Task: estimate the hybrid DFT (HSE06) result for a (10-11) film of Fe₃Ga₂ (thickness ~8 Å, Cu replacing the outermost Fe atoms).
Answer: DOS within ~0.2 eV of EF 0.329 states/eV per atom, spin polarization around the Fermi energy -22.89 % and largest atomic spin magnetic moment 2.901 Bohr magnetons

Q: What does DFT (r2SCAN) give for Ag2SnF6 (space group P42/mnm)?
A: The calculated minimum direct band gap is 1.80 eV and the calculated Eg (with SOC) is 1.66 eV.

Q: What does HSE06 + spin-orbit coupling give for electrons in InSb₂S₄Cl (space group #12)?
A: The 300 K Seebeck coefficient when doped to 1e+18 carriers per cubic centimeter is -522 μV K⁻¹, the 300 K Seebeck coefficient when doped to 1e+19 carriers per cubic centimeter is -326 μV K⁻¹, the 300 K Seebeck coefficient when doped to 1e+20 carriers per cubic centimeter is -135 μV K⁻¹ and the 300 K Seebeck coefficient when doped to 1e+21 carriers per cubic centimeter is -18 μV K⁻¹.

Task: estimate the EAM (force field) result for Pt₅Cu₃ (space group #123) (remark: without LO-TO splitting).
Answer: top zone-centre optical mode 229 cm^-1

Q: What does DFT (r2SCAN) give for La₃Mg₂Ag₃In (space group #38)?
A: The unscreened Drude plasma frequency ħω_p is 2.94 eV, the smallest principal value of unscreened ħω_p is 2.33 eV, the lowest plasmon energy is 11.23 eV, the localized surface plasmon resonance quality factor −ε1/ε2 at 633 nm is 0.45, the solar absorptance at zero transmittance is 38 % and the VLT (10 nm film) is 29 %.

Task: estimate the DFT (r2SCAN) result for LaSc2S4 (space group Cmcm).
Answer: R(450 nm) 22 %, R(550 nm) 17 %, R(633 nm) 13 % and R(650 nm) 12 %

Q: What does DFT (r2SCAN) give for a (001)-oriented Nb₂MoCN₂ surface (space group #38)?
A: The surface energy per unit area is 2.58 J m⁻².

Q: What does DFT (r2SCAN) give for a (010)-oriented BaCr₁₀S₁₆ surface (space group #2) (outermost layer 2 S, subsurface 2 Cr, from the bulk band edges)?
A: The surface electron affinity (EA) is 5.45 eV.

Task: estimate the r²SCAN with HSE06 band edges result for a native O interstitial in CsNaTiO₃ (space group #63).
Answer: (+1/0) thermodynamic transition level above the valence band edge 1.01 eV, (+1/0) thermodynamic transition level below the conduction band edge 4.15 eV, (0/−1) thermodynamic transition level above the valence band edge 2.89 eV, (0/−1) thermodynamic transition level below the conduction band edge 2.27 eV, (−1/−2) thermodynamic transition level above the valence band edge 3.38 eV and (−1/−2) thermodynamic transition level below the conduction band edge 1.78 eV

Task: estimate the r²SCAN+rVV10 result for BaSrGaGeN (space group #11) (for T = 600 K).
Answer: median group velocity of heat-carrying phonons along the direction of highest thermal conductivity 1.6 km s⁻¹ and median relaxation time τ of the heat carriers in the direction of maximum thermal conductivity 5.1 ps

Task: estimate the r²SCAN+rVV10 result for MgZnTe₂ (space group #26).
Answer: nearest-neighbour Zn–Te distance 2.64 Å and nearest-neighbour Mg–Te distance 2.77 Å

Q: What does r²SCAN+rVV10 give for Ag₃BiTe₃ (space group #148)?
A: The B0 is 39 GPa.

Task: estimate the HSE06 + spin-orbit coupling result for electrons in BaGeTeO6 (space group P312).
Answer: maximum PF/τ at 300 K 2.9 ×10¹⁰ W/(m K² s), maximum PF/τ at 600 K 7.8 ×10¹⁰ W/(m K² s) and maximum PF/τ at 900 K 14 ×10¹⁰ W/(m K² s)

Task: estimate the DFT (r2SCAN) result for Ac₄N₂Se₃ (space group #12).
Answer: maximum phonon frequency at Γ (simulation cell) 532.1 cm^-1

Task: estimate the r²SCAN+U+rVV10 result for NaTi₂I₆ (space group #5).
Answer: Ti 3d orbital occupancy per atom 2.6, occupied Ti 3d band center relative to the valence band maximum -1.84 eV, I 5p orbital occupancy per atom 5.4 and occupied I 5p band center relative to the valence band maximum -2.82 eV

Task: estimate the MACE-MPA-0 (machine-learned potential) result for BeZnSe₂ (space group #160) (ε = +3% along [0001], all other strain components zero).
Answer: E_strain 7.332 meV/atom and σ (uniaxial, tension positive) 3.708 GPa

Q: What does DFT (r2SCAN) give for Zr₂Rh₅Ga (space group #55)?
A: The volume-specific absorption cross-section σ_abs/V of a small sphere in H₂O (400–700 nm) is 8.0 μm²/μm³ and the volume-specific absorption cross-section σ_abs/V of a small sphere in H₂O (700–1350 nm) is 4.5 μm²/μm³.

Q: What does PET-OMATPES (a learned potential that was trained on r²SCAN), at its own relaxed structure and not DFT's give for AlOCl (space group #59)?
A: The formation energy is -2.64 eV per atom.
Experiment gives it a formation enthalpy of -794.8 kJ/mol (powder, 298 K, solution calorimetry).

Q: What does DFT (r2SCAN) give for La₂Ni₁₂P₇ (space group #174)?
A: The R(450 nm) is 41 %, the R(550 nm) is 44 %, the R(633 nm) is 49 % and the R(650 nm) is 51 %.

Q: What does DFT (r2SCAN) give for Na4PoO5 (space group P-1)?
A: The cell volume per atom is 12.8 Å³/atom.

Q: What does MS0 give for TiMnPdCd (space group #47) (remark: doubtful)?
A: The DOS within ~0.2 eV of EF is 0.695 states/eV per atom, the ⟨vF⟩ is 3.629 10⁵ m/s, the spin polarization around the Fermi energy is -18.55 % and the largest atomic spin magnetic moment is 3.290 Bohr magnetons.

Q: What does r²SCAN+rVV10 shifted to the HSE06 gap give for Na₂H₂P₂O₇·6H₂O (space group #15)?
A: The index of refraction along c at a wavelength of 589 nm is 1.48, the index of refraction for b-polarized light (589 nm) is 1.49 and the index of refraction for 589 nm light polarized perpendicular to the bc-plane is 1.50.
Measurements on Na2H2P2O7(H2O)6 (monoclinic) find a refractive index of 1.4645 (at 589 nm).

Task: estimate the DFT (r2SCAN) result for Ag₂TlPO₄ (space group #121) (remark: without LO-TO splitting).
Answer: top zone-centre optical mode 964 cm^-1

Task: estimate the DFT (r2SCAN) result for Ba₅As₂O₂ (space group #123) (remark: without LO-TO splitting).
Answer: top zone-centre optical mode 359 cm^-1

Q: What does r²SCAN+rVV10 give for P42/mnm TaO2(110) on Pm-3m SrTiO3(100)?
A: The shortest nearest-neighbour distance across the interface is 1.89 Å and the dipole potential step across the interface is 0.538 eV.

Q: What does DFT (r2SCAN) give for a (111̄)-oriented lanarkite-type Pb₂MoO₅ surface (outermost layer Pb, subsurface O, from the bulk band edges)?
A: The surface electron affinity (EA) is 2.47 eV.

Q: What does DFT (r2SCAN) give for BaZnAsF (space group #129)?
A: The elastic constant C11 is 112 GPa, the elastic constant C12 is 25.6 GPa, the elastic constant C13 is 37.8 GPa, the elastic constant C33 is 75.7 GPa, the elastic constant C44 is 34.2 GPa and the elastic constant C66 is 25.4 GPa.

Q: What does HSE06 + spin-orbit coupling give for ScNbIr₂Sb₂ (space group #31)?
A: The undoped conductivity σ divided by scattering time τ at 600 K is 0.00054 ×10¹⁸ per Ω m s and the undoped conductivity σ divided by scattering time τ at 900 K is 0.021 ×10¹⁸ per Ω m s.

Q: What does HSE06@PBE give for BN (space group F-43m)?
A: The calculated minimum direct energy gap is 10.60 eV.
Experiment gives BN (hexagonal (h-BN), P63/mmc) a smallest direct gap of 6.45 eV (film, doped, 300 K, photocurrent excitation spectroscopy).

Task: estimate the DFT (r2SCAN) result for BaCuScS₃ (space group #63).
Answer: calculated minimum direct band gap 1.23 eV
Measurements on it find an optical gap of 2.06 eV (at an unstated temperature, by diffuse reflectance, on a powder).

Task: estimate the HSE06 + spin-orbit coupling result for holes in SrZnSi (space group #194).
Answer: 900 K Seebeck coefficient when doped to 1e+18 carriers per cubic centimeter 1 μV K⁻¹, 900 K Seebeck coefficient when doped to 1e+20 carriers per cubic centimeter 12 μV K⁻¹ and 900 K Seebeck coefficient when doped to 1e+21 carriers per cubic centimeter 47 μV K⁻¹

Task: estimate the DFT (r2SCAN) result for Ho₃ScO₆ (space group #148) (for T = 300 K).
Answer: κL ∥ a (within one 100 nm grain) 5.9 W m⁻¹ K⁻¹, phonon thermal conductivity in the b direction inside one 100 nm grain 5.9 W m⁻¹ K⁻¹ and κL along c in a single 100 nm grain 5.1 W m⁻¹ K⁻¹